Holes in chalcopyrite silver thioaluminate was studied in PBEsol on HSE06 bands+SOC (remark: At their thermal speed the carriers would travel less than 0.5 nm between collisions, so transport in bands, which the calculation assumes, doesn't hold), where its drift mobility at 300 K (a) equals 5.9 cm²/(V s) and its drift mobility at 300 K (c) equals 3.9 cm²/(V s).
Y3Ag3TiS8 [R-3m] was studied in HSE06+SOC, where its undoped conductivity over relaxation time (a, 900 K) equals 0.00070 ×10¹⁸ per Ω m s and its undoped conductivity over relaxation time (c, 900 K) equals 0.00073 ×10¹⁸ per Ω m s.
Bi<sub>3</sub>AsSe<sub>2</sub> [C2/c] was studied in r2SCAN+rVV10, where its density equals 8.69 g/cm³, its energy above competing phases equals 120 meV/atom, its cohesive energy equals 2.82 eV/atom and its states at Fermi level equals 0.48 per eV per atom.
Ge incorporated on the As sublattice in Rb<sub>2</sub>AgAs<sub>3</sub>Se<sub>6</sub> [P2<sub>1</sub>/c] (4e position (0.34, 0.54, 0.37), grown under conditions most conducive to this defect) was studied in r2SCAN+rVV10 with HSE06 band edges, where its formation energy with Fermi level at valence band top (charge +1) equals 0.46 eV, its formation energy with Fermi level at valence band top (charge 0) equals 0.80 eV and its formation energy with Fermi level at valence band top (charge -1) equals 1.65 eV.
Electrons in PtSnS4 [P2/m] was studied in r2SCAN+SOC (remark: The undoped crystal's own electrons and holes change the coefficient by 10 μV/K or more up to 10¹⁸ per cm³ at 900 K, and the second set's often at heavier doping and lower temperature too. Those values hang on the gap, and on giving electrons and holes the same relaxation time. r2SCAN usually makes a gap too narrow. HSE06 gives these bands a gap of 1.82 eV), where its Seebeck coefficient at 900 K (doping 1e+18 per cm³) equals -724 μV/K, its Seebeck coefficient at 900 K (doping 1e+19 per cm³) equals -546 μV/K, its Seebeck coefficient at 900 K (doping 1e+20 per cm³) equals -351 μV/K and its Seebeck coefficient at 900 K (doping 1e+21 per cm³) equals -171 μV/K.
Within r2SCAN+rVV10, wurtzite ZnS [P63mc] is found to have an isotropic shear modulus of 34.8 GPa, an isotropic Young's modulus of 91.3 GPa, an isotropic Poisson's ratio of 0.312, an elastic constant C11 of 130 GPa, an elastic constant C12 of 62.0 GPa and an elastic constant C13 of 47.6 GPa. Experiment gives it a shear modulus of 33.3 GPa (single crystal), a Young's modulus of 87.3 GPa (single crystal), a Poisson's ratio of 0.31 (single crystal), a C11 of 131.2 GPa, a C12 of 66.3 GPa and a C13 of 50.9 GPa.
Within r2SCAN+rVV10, Ag<sub>2</sub>PbPdBr<sub>8</sub> [P2/m] is found to have a states at the Fermi level of 0.32 per eV per atom.
Holes in Ca<sub>4</sub>In<sub>2</sub>N [I4<sub>1</sub>/amd] was studied in HSE06+SOC, where its Seebeck coefficient at 900 K (doping 1e+18 per cm³) equals 22 μV/K, its Seebeck coefficient at 900 K (doping 1e+19 per cm³) equals 22 μV/K, its Seebeck coefficient at 900 K (doping 1e+20 per cm³) equals 21 μV/K and its Seebeck coefficient at 900 K (doping 1e+21 per cm³) equals 19 μV/K.
Within r2SCAN, Ir<sub>2</sub>WAl [P4/mmm] (remark: metallic, and in good metals electrons carry most of the heat) is found to have a bulk over shear modulus of 1.64, a longitudinal sound speed of 5.60 km/s, a transverse sound speed of 3.25 km/s, a mean sound speed of 3.61 km/s, a Debye temperature of 444 K and a minimum lattice thermal conductivity of 1.2 W/(m K).
Within r2SCAN, YCu<sub>2</sub>Sn<sub>2</sub> [P2<sub>1</sub>/m] is found to have a calculated band gap of 0.00 eV.
R-3m RbLuSe2(10-14) on Pnnm InS(010) was studied in r2SCAN+rVV10, where its work of separation equals 0.84 J/m², its shortest distance across equals 2.69 Å and its interface dipole equals -2.33 eV.
Fe2P-type barium diiodide was studied in r2SCAN, where its powder d equals 0.82 pm/V, its largest d with pump and harmonic polarised alike equals 1.18 pm/V and its Miller ratio equals 0.026 pm/V.
BaYAgTe<sub>2</sub>Se [C2/m] was studied in r2SCAN+rVV10, where its field gradient Vzz (Ag) equals -2.91 ×10²¹ V/m², its field gradient's asymmetry (Ag) equals 0.11, its field gradient Vzz (Ba) equals 1.71 ×10²¹ V/m², its field gradient's asymmetry (Ba) equals 0.33, its quadrupole coupling size (Ba) equals 9.78 MHz and its highest NQR line (Ba) equals 4.98 MHz.
Within optB88-vdW, Pd<sub>2</sub>AlSn [Pmc2<sub>1</sub>] ((1,1) superlattice) is found to have a density of states within about 0.4 eV of the Fermi level of 0.281 states/eV per atom.
Si on Al's site in InAlSb2 [P-4m2] was studied in r2SCAN+rVV10 with HSE06 band edges, where its emission width at 300 K (hole capture at charge 0) equals 0.19 eV.
Within r2SCAN, LaNi4Zn [P-6m2] is found to have a plasma frequency of 3.15 eV, a rms Fermi velocity of 2.96 ×10⁵ m/s, a resistivity times mean free path of 15.8 ×10⁻¹⁶ Ω m², a lowest plasma frequency of 2.85 eV, a highest plasma frequency of 3.69 eV and a resistivity times mean free path along best axis of 12.5 ×10⁻¹⁶ Ω m².
Within r2SCAN with hybrid band edges, the monolayer molybdenum disulfide–titanium dioxide interface (remark: a learned potential made the glass; this method failed its lab check) is found to have a hole barrier of 2.103 eV.
Ca<sub>2</sub>ZrSe<sub>4</sub> [Pbam] (300 K) was studied in r2SCAN+rVV10, where its median free path (heat carriers) equals 7.0 nm, its median speed (heat carriers) equals 2.1 km/s and its median lifetime (heat carriers) equals 3.4 ps.
an amorphous solid of 50.0% C, 50.0% Si by atoms, at 2.86 g/cm³ was studied in r2SCAN+rVV10 (remark: a learned potential made the glass), where its mean Born charge (C) equals -2.72 e and its mean Born charge (Si) equals 2.72 e.
Within r2SCAN, CaAu [Cmcm] is found to have a rms displacement at 298 K (Ca, a) of 0.111 Å, a rms displacement at 298 K (Ca, b) of 0.108 Å, a rms displacement at 298 K (Ca, c) of 0.115 Å, a rms displacement at 298 K (Au, a) of 0.125 Å, a rms displacement at 298 K (Au, b) of 0.111 Å and a rms displacement at 298 K (Au, c) of 0.103 Å.
Within r2SCAN, Ca<sub>2</sub>Zn<sub>3</sub>GaAl<sub>4</sub> [P-4m2] is found to have an electrons per atom (filled shells, Zn 3d) of 9.9, a band centre from the Fermi level (filled shells, Zn 3d) of -7.60 eV, an electrons per atom (filled shells, Ga 4s) of 1.1, a band centre from the Fermi level (filled shells, Ga 4s) of -6.84 eV, an electrons per atom (filled shells, Ga 4p) of 2.7 and a band centre from the Fermi level (filled shells, Ga 4p) of -3.36 eV.
Holes in Tl3VSe4 [I-43m] was studied in r2SCAN+SOC, where its Seebeck coefficient at 600 K (doping 1e+18 per cm³) equals 780 μV/K, its Seebeck coefficient at 600 K (doping 1e+19 per cm³) equals 581 μV/K, its Seebeck coefficient at 600 K (doping 1e+20 per cm³) equals 383 μV/K and its Seebeck coefficient at 600 K (doping 1e+21 per cm³) equals 186 μV/K.
Within r2SCAN+rVV10, Ag(111) on Sr-ended SrZrO3(010) (orthorhombic perovskite structure) (remark: this method failed a lab check: a work of adhesion's change between two substrates) is found to have a work of separation of 0.71 J/m², a work of adhesion (at most twice the metal's surface energy) of 0.71 J/m² and a contact angle of 115 degrees.
NiRhF4 [P-1] was studied in HSE06, where its calculated band gap equals 3.06 eV.